Calculated properties

Compound	Space group	System	Theory	Remark	Magnetic moment per atom [μB per atom]	lab value
CePd5Al2	I4/mmm, No. 139	-	r2SCAN+rVV10	the magnetic order is undecided	0.1	saturation moment per atom 0.25 μB (tetragonal ZrNi2Al5-type, single crystal, in a saturating field, 0.3 K, capacitive Faraday magnetometry)
FeCo9Pd2	P3m1, No. 156	in the FeCo9Ni2 lattice	GGA-PBEsol	-	1.4	-
PbCo2V2O8	I41cd	-	r2SCAN+U	-	0.0	-
TaMnNi2	I4/mmm, No. 139	-	r2SCAN-L	-	0.6	-